{"compound": "Heusler Co2TiAl", "space_group": "Fm-3m", "method": "HSE06", "local spin moment on Co [Bohr magnetons]": 1.56, "experimental value": "ordered moment = 0.35 μB (for Co)"}